We ran DFT-r2SCAN on LuNiH4 (space group Cmcm) and found that its resistivity times mean free path along worst axis is 28.8 ×10⁻¹⁶ Ω m². We ran r²SCAN with HSE06 band edges on a Cr atom occupying a Ga lattice site in beta-Ga2O3 (crystallographic site 4i, (x, y, z) = (0.34, 0, 0.19)) and found that its transition level above valence band (+2/+1) is 0.59 eV, its transition level below conduction band (+2/+1) is 3.59 eV, its transition level above valence band (+1/0) is 1.67 eV and its transition level below conduction band (+1/0) is 2.51 eV. We ran r²SCAN+D3(BJ) on Mg2HgZnTe4 (space group Pmm2) (-0.8% equibiaxial strain in (100)) and found that its lowest optical phonon at the zone centre (negative if imaginary) is 23.99 cm⁻¹, its mean electronic relative permittivity is 7.029 and its long-wavelength refractive index (mean over directions) is 2.651. When CuAlSe2 (space group Fdd2) is calculated with DFT-r2SCAN, the volume is 21.6 Å³/atom. When CuAlSe2 (I-42d) is measured, the volume is 21.54 Å³/atom (diffraction).